Measured properties

- VCo2Si (Fm-3m, 16 atoms per cell): unit-cell volume (experimental) 181.2 Å³, or 11.33 Å³ per atom
- SiH4CBr (Pbca, Z = 8, 195 K, diffraction): unit-cell volume (experimental) 807.2 Å³, or 14.42 Å³ per atom
- ReSi (FeSi type, P213, 8 atoms per cell): unit-cell volume (experimental) 108.9 Å³, or 13.61 Å³ per atom
- Cs3SiF7 (K3SiF7 type, P4/mbm, Z = 2): unit-cell volume (experimental) 425.7 Å³, or 19.35 Å³ per atom
- Th (fcc, Fm-3m, 4 atoms per cell): unit-cell volume (experimental) 130.9 Å³, or 32.72 Å³ per atom
- ZnMnO3 (ilmenite, R-3, hexagonal axes, Z = 6, 298 K): unit-cell volume (experimental) 294.6 Å³, or 9.82 Å³ per atom
- Na2CdS2O8 (C2/c, Z = 4, 294 K, diffraction): unit-cell volume (experimental) 651 Å³, or 12.52 Å³ per atom
- C13H5N2S2 (P-1, 44 atoms per cell, 298 K, diffraction): unit-cell volume (experimental) 537.5 Å³, or 12.22 Å³ per atom
- CoCO3 (G0_1, R-3c, hexagonal axes, Z = 6): unit-cell volume (experimental) 281.2 Å³, or 9.37 Å³ per atom
- Ca2SiO4 (P21/c, 28 atoms per cell, diffraction): unit-cell volume (experimental) 344.8 Å³, or 12.32 Å³ per atom
- Rb2NaNiF6 (Fm-3m, 40 atoms per cell, powder): unit-cell volume (experimental) 586.4 Å³, or 14.66 Å³ per atom
- Co (β (fcc), Fm-3m, 4 atoms per cell, 298 K): unit-cell volume (experimental) 44.66 Å³, or 11.17 Å³ per atom
- Sr3Ru2O7 (I4/mmm, 24 atoms per cell): unit-cell volume (experimental) 311.3 Å³, or 12.97 Å³ per atom
- SrFeH12C6N8O2 (C2/c, Z = 4, 150 K, diffraction): unit-cell volume (experimental) 1329 Å³, or 11.07 Å³ per atom
- Cr3Ge (A15, Pm-3n, Z = 2): unit-cell volume (experimental) 99.38 Å³, or 12.42 Å³ per atom
- AlAu4 (P213, 20 atoms per cell, diffraction): unit-cell volume (experimental) 331.8 Å³, or 16.59 Å³ per atom